Lattice constant c: calculated and measured

SrCu2Ga (R-3m): calculated: GGA-PBEsol 15.8 Å; r²SCAN 15.95 Å | experiment: 15.925 Å (diffraction)
trigonal kalsilite (KAlSiO4): calculated: GGA-PBEsol 8.804 Å; r²SCAN 8.775 Å | experiment: 8.71 Å (trigonal kalsilite, stuffed tridymite type, diffraction); 8.752 Å (P31c kalsilite, single crystal, 100 K, single-crystal XRD); 8.706 Å (diffraction)
ZrIrSn (P-62m): calculated: r²SCAN 3.746 Å | experiment: 3.661 Å (diffraction)
LiScO2 (I41/amd): calculated: GGA-PBEsol 9.214 Å; r²SCAN 9.275 Å | experiment: 9.318 Å (powder); 9.361 Å (powder, synchrotron X-ray diffraction)
EuAgP (P63/mmc): calculated: GGA-PBEsol 7.801 Å | experiment: 8.057 Å (diffraction)
Sr2NiO3Cl (P4/nmm): calculated: r²SCAN 14.64 Å | experiment: 14.432 Å (powder, synchrotron X-ray diffraction); 14.364 Å (4 K, neutron powder diffraction)
K6MnSe4 (P63mc): calculated: GGA-PBEsol 7.87 Å | experiment: 7.885 Å (diffraction)
KCdCO3F (P-6m2): calculated: GGA-PBE 4.485 Å; r²SCAN 4.436 Å | experiment: 4.432 Å (293 K, diffraction); 4.428 Å (hexagonal KCaCO3F-type, 300 K, powder XRD)
1:2 ordered perovskite Ba3MgNb2O9: calculated: GGA-PBE 7.147 Å; HSE 7.083 Å; r2SCAN+rVV10 7.076 Å; r2SCAN+D4 7.085 Å; r²SCAN 7.096 Å; GGA-PBEsol 7.059 Å; PBE0 7.082 Å; r2SCAN+D3 7.076 Å | experiment: 7.087 Å (diffraction); 7.088 Å (diffraction); 7.09 Å (powder X-ray diffraction); 7.088 Å (1:2 ordered hexagonal perovskite)
Sr4OCl6 (P63mc): calculated: HSE 7.262 Å | experiment: 7.204 Å (293 K, diffraction)
CuFeOS (P4/nmm): calculated: rev-vdW-DF2 7.579 Å | experiment: 8.645 Å (296 K, diffraction)
Be2Y2SiO7 (P-421m): calculated: HSE 4.75 Å; r²SCAN 4.753 Å | experiment: 4.755 Å (X-ray diffraction)
U2Ti (P6/mmm): calculated: r²SCAN 2.784 Å | experiment: 2.847 Å (hexagonal); 2.844 Å (AlB2 type); 2.84 Å (C32); 2.853 Å (hexagonal)
Ba3ZnTa2O9 (P-3m1): calculated: r²SCAN 7.123 Å | experiment: 7.088 Å (hexagonal ordered perovskite, ceramic, sintered 1550 C for 2 h); 7.091 Å (300 K, powder X-ray diffraction); 7.093 Å (perovskite, hexagonal cell, ceramic, sintered 1650 C, 2 h); 7.108 Å (perovskite, hexagonal cell, ceramic, sintered 1350 C, 120 h)
SrAgAs (P63/mmc): calculated: GGA-PBE 8.474 Å; r²SCAN 8.387 Å; GGA-PBEsol 8.293 Å; DFT-LDA 8.168 Å | experiment: 8.291 Å (X-ray diffraction); 8.294 Å (powder XRD)
VBr3 (R-3): calculated: rev-vdW-DF2 18.2 Å | experiment: 18.53 Å (FeCl3 type, 298 K); 18.438 Å (rhombohedral BiI3 type, single crystal, 300 K, hexagonal setting, single-crystal neutron diffraction); 18.376 Å (rhombohedral BiI3-type, 100 K, hexagonal setting, X-ray diffraction)